DFT results

Crystal	Space group	System	Theory	Result	measured
orthorhombic inverse perovskite Ca₃SiO	Pnma, no. 62	uniaxially strained by -0.75% along [100]	HSE06	calculated lowest direct band-gap energy E_dir 0.636 eV; strain energy Es 0.499 meV per atom; uniaxial stress σ (positive in tension) -0.949 GPa	unstrained Ca3SiO (Pnma): band gap 0.87 eV (powder, diffuse reflectance)
ordered Hf₀.₇₅Zr₀.₂₅O₂	Cmmm, no. 65	-	HSE06	calculated lowest direct band-gap energy E_dir 5.111 eV	-
LaOH	R-3m	(11-20) surface, 4.0 Å film	r2SCAN+D4+SOC	calculated lowest direct band-gap energy E_dir 3.854 eV	-
ordered Cd₀.₇₅Zn₀.₂₅Se₀.₇₅Te₀.₂₅	Pm, no. 6	-	LDA	calculated lowest direct band-gap energy E_dir 0.364 eV	-
ordered Ga₀.₈Al₀.₂Sb₀.₈As₀.₂	I-4m2, no. 119	-	HISS+SOC	calculated lowest direct band-gap energy E_dir 0.994 eV; mh* (harmonic average over directions) 0.116 m₀	-
YLuV2O8	I-4m2	-	HISS	calculated lowest direct band-gap energy E_dir 5.391 eV; mh* (harmonic average over directions) 4.224 m₀; G_Hill 59.00 GPa; VRH Young's modulus 156.4 GPa; second-order elastic constant C11 270.5 GPa; second-order elastic constant C12 51.78 GPa	-
Ag₅F₄Br (100) surface	I4/m, no. 87	11.7 Å thick	HSEsol	calculated lowest direct band-gap energy E_dir 2.077 eV	-
ordered Ag₂ZnSn₀.₅Si₀.₅O₄	P1, no. 1	-0.8% biaxial strain parallel to (100)	GW (G₀W₀@r2SCAN)	calculated lowest direct band-gap energy E_dir 1.492 eV	-
ilmenite-type cadmium metastannate	-	-	WC	calculated lowest direct band-gap energy E_dir 1.158 eV	band gap 3.07 eV (ilmenite)
R-12 (CCl₂F₂)	Fdd2, no. 43	external pressure of 2 GPa	GLLB-SC	calculated lowest direct band-gap energy E_dir 8.899 eV	-
alpha-sodium monouranate	-	applied [100]–[010] shear of +4.5%	mTASK	calculated lowest direct band-gap energy E_dir 2.432 eV	-
W4Se5Te3	P3m1	+3% uniaxial strain along [1-100]	r2SCAN+rVV10	calculated lowest direct band-gap energy E_dir 0.419 eV	-
ZrMgSiO₅	Cc, no. 9	-	LDA	calculated lowest direct band-gap energy E_dir 4.096 eV	-
ZrK₂PoO₆	Fm-3m, no. 225	-	GGA-PBEsol	calculated lowest direct band-gap energy E_dir 0.567 eV	-
Al₃In₃P₄As₂	P3m1, no. 156	+1% biaxial strain parallel to (0001)	r²SCAN	calculated lowest direct band-gap energy E_dir 1.443 eV	-
ordered In₀.₅Ga₁.₅NSb (010) surface	Cm, no. 8	3.8 Å thick	r²SCAN	calculated lowest direct band-gap energy E_dir 2.169 eV	-
stannic sulfide (SnS₂)	R-3m, no. 166	uniaxially strained by +2.4% along [1-100]	HSE06+D3	calculated lowest direct band-gap energy E_dir 2.304 eV; strain energy Es 4.706 meV per atom; uniaxial stress σ (positive in tension) 2.737 GPa	unstrained SnS2 (P-3m1): smallest direct gap 2.88 eV (optical measurement)
PbGeCl₂I₂	P-1, no. 2	-	HSE06	calculated lowest direct band-gap energy E_dir 3.165 eV	-
MgBeZn₂O₄ (magnesium beryllium zinc oxide)	I-42m, no. 121	-	HSE06	calculated lowest direct band-gap energy E_dir 3.958 eV	-
SbSeCl	P2₁/m, no. 11	-	HSE06+D3(BJ)	calculated lowest direct band-gap energy E_dir 1.659 eV; mh* (harmonic average over directions) 0.827 m₀	-
Pb₆Se₅Te (10-10) surface	P-3m1, no. 164	7.5 Å thick	HSE06	calculated lowest direct band-gap energy E_dir 1.531 eV	-
InSeO₃F (001) surface	P-1, no. 2	19.6 Å thick	HSE06	calculated lowest direct band-gap energy E_dir 5.156 eV	-
ordered Sn₀.₇₅Ge₀.₂₅Se	Pm, no. 6	-2.25% strain along [010], no Poisson relaxation	HSE06	calculated lowest direct band-gap energy E_dir 1.371 eV	-
cubic potassium hexabromotellurate(IV)	-	-3% strain along [001], no Poisson relaxation	evGW@r2SCAN	calculated lowest direct band-gap energy E_dir 4.018 eV	-
Sb₂S₂Te	-	2D slab, bilayer, 0° twist, S atop S	HSE06+D3	calculated lowest direct band-gap energy E_dir 1.542 eV; interlayer binding energy of the bilayer 0.140 J m⁻²	-
CsK2F3	P-3m1	-	GW (G₀W₀@r2SCAN)	calculated lowest direct band-gap energy E_dir 9.376 eV	-
ordered CsSn₀.₅Ge₀.₅I₃	R3m, no. 160	-	rev-vdW-DF2	calculated lowest direct band-gap energy E_dir 0.307 eV	CsSn0.5Ge0.5I3 (alloy, R3m): band gap 1.5 eV (film, optical absorption)
CsNaZnS₂ (cesium sodium zinc sulfide)	I-4m2, no. 119	-	HSE06	calculated lowest direct band-gap energy E_dir 3.044 eV; mh* (harmonic average over directions) 0.959 m₀; G_Hill 13.59 GPa; VRH Young's modulus 34.64 GPa; second-order elastic constant C11 54.55 GPa; second-order elastic constant C12 18.97 GPa	-
ordered Ga₀.₆Al₀.₄N	Imm2, no. 44	-	DD-RSH-CAM	calculated lowest direct band-gap energy E_dir 4.431 eV	Ga0.6Al0.4N (alloy, wurtzite, P63mc): band gap 4.22 eV (film, 295 K, optical transmission)
ordered Mg₀.₄Zn₀.₆S₀.₂Te₀.₈	R3m, no. 160	-	r²SCAN	calculated lowest direct band-gap energy E_dir 1.143 eV	-
Si3Ge2Sn	P3m1	-0.8% uniaxial strain along [0001]	r²SCAN	calculated lowest direct band-gap energy E_dir 0.185 eV	-
indium(II) sulfide (InS)	Pnnm, no. 58	+1% biaxial strain parallel to (001)	B1WC	calculated lowest direct band-gap energy E_dir 2.572 eV	unstrained InS (orthorhombic, Pnnm): smallest direct gap 2.58 eV (single crystal, 10 K, optical absorption)